Simulation summary

| crystal | space group | system | expt. | functional | remark | result |
|---|---|---|---|---|---|---|
| YMgAu2 | P4/mmm | - | - | DFT-r2SCAN | - | minimum magnesium–gold bond distance d_min 2.90 Å; minimum yttrium–gold bond distance d_min 3.06 Å |
| ordered LiNiGa₀.₅Al₀.₅O₃ | No. 5 | - | - | r2SCAN+U | - | V/N 8.7 Å³ per atom |
| Ti₂Ta₅ | No. 166 | uniaxial strain ∥ [112̄0]: -1% | - | DFT-PBEsol | - | V/N 17.2 Å³ per atom |
| SrSnVF₆ | No. 163 | - | - | r2SCAN+U | - | avg. Bader charge (Sr) 1.72 e; avg. Bader charge (Sn) 1.67 e; avg. Bader charge (V) 1.61 e; avg. Bader charge (F) -0.83 e |
| K₃NpO₂F₅ | No. 141 | - | - | DFT-r2SCAN | - | magnetization 0.061 T |
| stannite copper cadmium tin sulphide | No. 121 | - | - | DFT-r2SCAN | - | VB1–VB2 splitting 0.00 eV |
| BaB₂Se₆ | No. 64 | 300 K | - | DFT-r2SCAN | - | cubic anharmonicity of the forces at classical thermal amplitudes as a percentage of the harmonic term 17; 100 × τ_4ph⁻¹/τ_total⁻¹ for heat-carrying modes 27; tunnelling contribution as a percentage of thermal conductivity 30 |
| anatase-type TaNO | - | -0.75% (001) biaxial strain | - | DFT-r2SCAN | - | a-axis lattice constant 3.878 Å; lattice parameter c 10.39 Å; density 8.967 g/cc; average nearest-neighbour interatomic distance 1.951 Å; distance from nitrogen to the closest atom in its first coordination shell 1.949 Å; maximum distance from N to its first-shell neighbors 2.045 Å |
| VPd₆Bi | No. 123 | - | - | DFT-r2SCAN | - | modulus of the V atomic spin moment with SO coupling 1.87 μB |
| amorphous Al2SiO5 | - | electrons trapped by the film itself | - | DFT-HSE06 | this method failed its lab check; a learned potential made the glass; HSE06 spreads holes too much in silica | SD of the (-1/-2) level above E_V over sites 0.46 eV; SD of the (0/-2) level above E_V over sites 0.18 eV |
| zinc selenide (110)/cubic zinc sulfide (110) stack | - | - | - | r2SCAN+rVV10 | - | work of interfacial separation 1.25 J m-2; closest atomic contact across the interface 2.31 Å; interfacial dipole shift 0.0470 eV |
| disodium hexachloropalladate (Na₂PdCl₆) | No. 148 | sheet, 3L | - | SevenNet-0+D3(BJ) (machine-learned potential) | - | energy of cleavage 0.29 J m-2 |
| SnW3S7Te | P3m1 | - | - | DFT (LDA) | doubtful: it includes the strain energy of another functional's geometry | E_form -0.60 eV per atom |
| Hf₆CN₂ | No. 162 | - | - | DFT-PBEsol | - | V/N 15.5 Å³ per atom |
| Ta₅Cr | No. 164 | - | - | SevenNet-0 (machine-learned potential) | - | modulus of rigidity (Hill average) 10.64 GPa; Hill-averaged Young's modulus 31.32 GPa; stiffness matrix element C11 207.6 GPa; stiffness matrix element C12 187.1 GPa; stiffness matrix element C13 172.4 GPa; stiffness matrix element C33 210.0 GPa |
| RbSmGeSe₄ | No. 19 | - | volume = 29.92 Å³/atom (298 K, diffraction) | r2SCAN+rVV10 | - | V/N 29.8 Å³ per atom |
| MnF5 | Pbcm | - | - | r2SCAN+U+rVV10 shifted to the HSE06 gap | - | refractive index n along [100] at λ = 589 nm 2.24; refractive index at 589 nm for light polarized along b 2.01; refractive index at 589 nm for light polarized along c 2.06 |
| C6H6BBrO2 | P-1 | - | - | r2SCAN+rVV10 | - | minimum hydrogen–oxygen bond distance d_min 0.98 Å; minimum carbon–hydrogen bond distance d_min 1.08 Å; minimum boron–oxygen bond distance d_min 1.37 Å; C–C nearest-neighbor distance 1.39 Å; minimum carbon–bromine bond distance d_min 1.92 Å |
| NiIr | Pmma | - | - | DFT-r2SCAN | - | V_zz(Ni) -0.80 ×10²¹ V/m²; Ni NQCC (absolute value) 3.15 MHz; highest Ni NQR frequency 1.58 MHz |
| Sc2Co3Sn | P63/mmc | - | - | DFT-r2SCAN | - | avg. Bader charge (Sc) 1.48 e; avg. Bader charge (Co) -0.69 e; avg. Bader charge (Sn) -0.90 e |
| Mg₂AgAu₉ | No. 123 | - | - | DFT-r2SCAN | - | small-sphere absorption in water over the 400–700 nm range 28 μm²/μm³; small-sphere absorption in water over the 700–1350 nm range 1.2 μm²/μm³ |
| WMoCr | No. 38 | - | - | DFT-r2SCAN | - | V/N 14.4 Å³ per atom |
| Ca₂NpIr₃ | No. 166 | - | - | DFT-r2SCAN | - | ρλ along the worst axis 22.1 ×10⁻¹⁶ Ω m²; transport spin polarization -22 % |
| Mg₂(BO₃)F | No. 62 | 300 K | - | DFT-r2SCAN | - | cubic anharmonicity of the forces at classical thermal amplitudes as a percentage of the harmonic term 14; 100 × τ_4ph⁻¹/τ_total⁻¹ for heat-carrying modes 7; tunnelling contribution as a percentage of thermal conductivity 8 |
| 1L MoSSe (S side down) in contact with iridium(111) | - | - | - | r2SCAN+rVV10 | - | ideal work of separation (unrelaxed) 1.359 J m-2; equilibrium interlayer distance d_eq 2.315 Å; contact work function 5.634 eV; VL shift on addition of the two-dimensional layer -1.268 eV |
| orthorhombic CaTiO3 | Pnma | Ca vacancy, in the growth that favours it most | - | r2SCAN with HSE06 band edges | By its imaginary polar vibration the perfect crystal would distort at 0 K, and these numbers are for the undistorted form | E_form (E_F at midgap) 1.51 eV |
| Sc₃Co₂Ga | No. 123 | (100)-layered antiferromagnetic order | - | DFT-r2SCAN | doubtful: it includes the strain energy of another functional's geometry | total energy with respect to the ferromagnetically initialised solution 82.69 meV per Co atom |
| Sn₅O₆ | No. 14 | (100) facet, top layer Sn, then O, O, Sn and O, from the bulk band edges | - | r2SCAN+rVV10 | - | conduction band minimum below the vacuum level 3.25 eV |
| K₂SiO₂(NH₂)₂ | No. 14 | holes | - | HSE06 + spin-orbit coupling | The holes are so heavy that they may hop rather than move in bands, which the calculation assumes | thermopower S with 1e+18 carriers/cm³ at 900 K 852 μV K⁻¹; thermopower S with 1e+19 carriers/cm³ at 900 K 654 μV K⁻¹; thermopower S with 1e+20 carriers/cm³ at 900 K 455 μV K⁻¹; thermopower S with 1e+21 carriers/cm³ at 900 K 255 μV K⁻¹ |
| Cs2Ag2USe4 | C2/m | - | - | r2SCAN+rVV10 | - | minimum silver–selenium bond distance d_min 2.64 Å; minimum uranium–selenium bond distance d_min 2.84 Å; minimum cesium–selenium bond distance d_min 3.59 Å |
| Tl₂ReBr₂Cl₄ | No. 139 | - | - | r2SCAN+rVV10 | - | energy above hull (E_hull) 1 meV/atom; E_coh 3.34 eV per atom; density 6.11 g/cc; ΔE_f with SOC -0.962 eV per atom |
| BaGeF | No. 166 | - | - | rev-vdW-DF2 | doubtful: it includes the strain energy of another functional's geometry | E_form -2.23 eV per atom |